hexagonal Zr2Rh3Ge (#194) / r²SCAN / electric field gradient (EFG) Vzz at germanium nuclei: -5.42 ×10²¹ V/m² / quadrupole asymmetry parameter for germanium: 0.00 / magnitude of CQ(Ge): 25.7 MHz / highest Ge NQR frequency: 4.28 MHz
(011)-oriented monoclinic Sn(SeO3)2 surface (#14), O termination above Se and O, from the bulk band edges / r²SCAN / surface electron affinity χ: 4.2 eV
tetragonal MgHg2CdTe4 (#121), temperature: 300, mass of: Hg, mass: 112.4 / Boltzmann equation in r2SCAN, with Hg's mass set to 112.4 / relative coherence contribution to the lattice thermal conductivity at room temperature (BTE, r2SCAN, one element's mass changed): 8.75 % / Γ_4ph/Γ_total of heat-carrying phonons at room temperature (r2SCAN, BTE, mass of one element changed): 34.4 % / phonon MFP at 50% κL accumulation at room temperature from the r2SCAN BTE with the atomic mass of one element modified: 31.7 nm / lattice thermal conductivity along the a axis at room temperature from the Boltzmann transport equation in r2SCAN with the atomic mass of one element changed: 1.12 W m-1 K-1 / κl,b (300 K, BTE, r2SCAN, mass substitution on one element): 1.12 W m-1 K-1 / c-axis lattice thermal conductivity at room temperature from the Boltzmann transport equation in r2SCAN with the atomic mass of one element altered: 0.99 W m-1 K-1
tetragonal BiOCl (#129) / r²SCAN / compression modulus: 46 GPa; vs measured: BiOCl (P4/nmm): bulk modulus 54 GPa (nanostructure, high-pressure X-ray diffraction)